DFT results

We ran r2SCAN on O5SrTi2 (C2) and found that its bulk modulus is 137 GPa.
We ran PBEsol on Al2Ir3Ti3 (R3m) and found that its bulk modulus is 210 GPa.
When Hf2Si6Ta (C222) is calculated with SevenNet-0 (machine-learned potential), the bulk modulus is 147 GPa.
We ran PET-OMat-S (machine-learned potential) on Au2BaP4 (I4/mmm) and found that its bulk modulus is 72 GPa.
When HgO3V (R-3c) is calculated with r2SCAN, the bulk modulus is 212 GPa.
When BaNbF6 (P-1) is calculated with r2SCAN, the bulk modulus is 41 GPa.
We ran r2SCAN+U on O3ScTi (R-3) and found that its bulk modulus is 195 GPa.
We ran r2SCAN+U on La3Cu28SiO48 (P1) and found that its bulk modulus is 183 GPa.
We ran r2SCAN on O3SiSr (Pm-3m) and found that its bulk modulus is 229 GPa. As measured, O3SiSr (Pm-3m) has a bulk modulus of 211 GPa (diamond-anvil cell P-V data).
We ran SevenNet-0 (machine-learned potential) on MgNi4Ti3 (R-3m) and found that its bulk modulus is 139 GPa.
We ran PET-OMat-S (machine-learned potential) on AsLa2Se (P4/mmm) and found that its bulk modulus is 68 GPa.
We ran r2SCAN+rVV10 on Y4Bi3 (I-43d) and found that its bulk modulus is 64 GPa.
When MgSiF6 (R-3) is calculated with r2SCAN, the bulk modulus is 33 GPa.
When Ge4Ni4Pr3 (Immm) is calculated with r2SCAN, the bulk modulus is 109 GPa.
When AsMn7O12Sb (Imma) is calculated with r2SCAN+U, the bulk modulus is 135 GPa.
We ran r2SCAN on aragonite-type BLaO3 and found that its bulk modulus is 113 GPa.
We ran r2SCAN on Hf2O6Ti (P42/mnm) and found that its bulk modulus is 229 GPa.
We ran r2SCAN on Co3Si (Fm-3m) and found that its bulk modulus is 225 GPa.
When Ag2Te (Cmcm) is calculated with LDA (remark: doubtful: it relaxed to a cell whose proportions differ from the given one's by over 8%), the bulk modulus is 43 GPa. Experimentally, Ag2Te (monoclinic beta-Ag2Te, P21/c) has a bulk modulus of 66.48 GPa (powder, 300 K, high-pressure XRD).
We ran r2SCAN on VRhTe (F-43m) and found that its bulk modulus is 124 GPa.
When LaPd2GeSb (P4/nmm) is calculated with r2SCAN+rVV10, the bulk modulus is 115 GPa.
When AlGe3Ni4Sr2 (P-4m2) is calculated with r2SCAN, the bulk modulus is 92 GPa.
We ran r2SCAN on Ca2La3Pd2 (C2/m) and found that its bulk modulus is 33 GPa.
When Cr3GaTe6 (P3m1) is calculated with r2SCAN+rVV10, the bulk modulus is 46 GPa.